Computed values

When tetragonal PbLi2GeS4 [I-42m] (structure relaxed at the r²SCAN level) is calculated with DD-RSH-CAM with spin-orbit coupling, the calculated minimum direct band gap is 2.54 eV.
We ran HSE06 on monoclinic Ga2ZnTe2S2 [C2] and found that its calculated minimum direct band gap is 1.82 eV, its calculated band gap including spin-orbit coupling is 1.67 eV and its calculated spin-orbit-corrected direct band-gap energy is 1.77 eV.
When orthorhombic calcium osmium nitride (Ca3OsN3) [Cmcm] is calculated with HSE06, the calculated minimum direct band gap is 0.50 eV.
When monoclinic CeAsO4Cl [C2/m] is calculated with r²SCAN, the calculated minimum direct band gap is 1.36 eV.
We ran HSE06 on orthorhombic strontium gallium titanium sulfide (Sr2GaTiS5) [Cmc21] and found that its calculated minimum direct band gap is 2.45 eV.
When Gd2Ni2O5 [P4/mmm] is calculated with HSE06, the calculated minimum direct band gap is 2.63 eV.
When rhombohedral silver scandium telluride (AgScTe2) [R-3m] is calculated with r2SCAN+rVV10, the calculated minimum direct band gap is 1.11 eV and the calculated band gap including spin-orbit coupling is 0.29 eV.
We ran r2SCAN+U on monoclinic WFeLaSrO6 [P21/m] and found that its calculated minimum direct band gap is 1.88 eV.
We ran HSE06 on triclinic Mg3Ca3Te2O12 [P1] and found that its calculated minimum direct band gap is 5.33 eV.
We ran HSE06 on orthorhombic cesium beryllium germanide (Cs6BeGe8) [Fmm2] and found that its calculated minimum direct band gap is 1.48 eV, its calculated band gap including spin-orbit coupling is 1.43 eV, its theoretical density is 4.22 g/cm^3 and its energy above the lowest-energy combination of other phases is 11 meV atom⁻¹.
We ran GW (G0W0@r2SCAN) on rhombohedral Bi2Se3 and found that its calculated minimum direct band gap is 0.85 eV, its VBM quasiparticle weight Z is 0.76 and its QP renormalization factor Z_CBM is 0.79. When it is measured, the band gap is 0.3 eV (298 K).
We ran HSE06 on hexagonal silver niobium vanadium sulfide (Ag2NbVS4) [P-6m2] and found that its calculated minimum direct band gap is 0.37 eV.
We ran GW (G0W0@r2SCAN) on HfS2 [Fd-3m] and found that its calculated minimum direct band gap is 1.79 eV, its VBM quasiparticle weight Z is 0.76, its QP renormalization factor Z_CBM is 0.78, its calculated band gap including spin-orbit coupling is 1.74 eV and its calculated spin-orbit-corrected direct band-gap energy is 1.74 eV. As measured, HfS2 (P-3m1) has a band gap of 1.96 eV (indirect).
We ran r2SCAN+rVV10 on rhombohedral potassium beryllium arsenide (K4BeAs2) [R-3m] and found that its calculated minimum direct band gap is 1.33 eV.
We ran r²SCAN on triclinic rubidium iridium fluoride (RbIrF6) [P-1] and found that its calculated minimum direct band gap is 0.50 eV and its calculated band gap including spin-orbit coupling is 0.52 eV.
We ran r²SCAN on tetragonal BeAg2SiTe4 [I-42m] (without spin polarization) and found that its calculated minimum direct band gap is 0.48 eV.
We ran HSE06 on rhombohedral samarium silver selenide (SmAg3Se3) [R-3] (remark: 4f levels left out) and found that its calculated minimum direct band gap is 1.59 eV.
When monoclinic strontium zinc bismuth arsenide (Sr2ZnBiAs) [P21/m] is calculated with HSE06, the calculated minimum direct band gap is 0.65 eV, the calculated band gap including spin-orbit coupling is 0.47 eV and the calculated spin-orbit-corrected direct band-gap energy is 0.47 eV.
We ran HSE06 on monoclinic barium chromium titanium oxide (Ba3CrTi2O9) [C2/m] and found that its calculated minimum direct band gap is 1.80 eV.
We ran HSE06 on C8H20N22O6 [P-1] and found that its calculated minimum direct band gap is 4.07 eV and its calculated band gap including spin-orbit coupling is 4.02 eV.
We ran HSE06+D3 on rhombohedral strontium bismuth oxide (SrBi2O4) [R-3m] and found that its calculated minimum direct band gap is 3.66 eV, its theoretical density is 7.24 g/cm^3 and its energy above the lowest-energy combination of other phases is 78 meV atom⁻¹. As measured, SrBi2O4 (C2/m) has a density of 7.392 g/cm³ (from XRD lattice parameters).
When Y5O4F7 [C2] is calculated with HSE06, the calculated minimum direct band gap is 7.06 eV and the calculated band gap including spin-orbit coupling is 7.00 eV.
When rhombohedral ytterbium palladium fluoride (YbPdF6) [R-3] is calculated with r²SCAN, the calculated minimum direct band gap is 0.58 eV and the calculated band gap including spin-orbit coupling is 0.44 eV.
When monoclinic C2H7NO3S [P21/c] is calculated with HSE06, the calculated minimum direct band gap is 7.87 eV and the calculated band gap including spin-orbit coupling is 7.83 eV.
We ran HSE06 on hexagonal rubidium tin arsenide (RbSnAs) [P63mc] and found that its calculated minimum direct band gap is 0.77 eV, its calculated band gap including spin-orbit coupling is 0.71 eV and its calculated spin-orbit-corrected direct band-gap energy is 0.74 eV.
We ran r²SCAN on tetragonal HgCu2SiS4 [I-42m] and found that its calculated minimum direct band gap is 0.70 eV and its calculated band gap including spin-orbit coupling is 0.66 eV.
We ran HSE06 on orthorhombic vanadium oxide (V2O5) [Imm2] and found that its calculated minimum direct band gap is 2.40 eV. Experimentally, V2O5 (Pmmn) has a smallest direct gap of 2.3 eV (powder, diffuse reflectance).
When trigonal NpKGeBr6 [P-31c] is calculated with r2SCAN+U, the calculated minimum direct band gap is 2.84 eV and the calculated band gap including spin-orbit coupling is 2.78 eV.
When monoclinic V3Si4O10F2 [C2/m] is calculated with HSE06, the calculated minimum direct band gap is 3.80 eV.
We ran HSE06 on C17H17BrClNO3 [P-1] and found that its calculated minimum direct band gap is 3.76 eV and its calculated band gap including spin-orbit coupling is 3.73 eV.
We ran HSE06 on triclinic C6H10O3N2·H2O [P1] and found that its calculated minimum direct band gap is 6.21 eV and its calculated band gap including spin-orbit coupling is 5.95 eV.
When rhombohedral lanthanum bismuth oxide (LaBiO3) [R3c] is calculated with r2SCANh, the calculated minimum direct band gap is 4.55 eV, the calculated band gap including spin-orbit coupling is 3.98 eV, the theoretical density is 7.67 g/cm^3 and the energy above the lowest-energy combination of other phases is 91 meV atom⁻¹.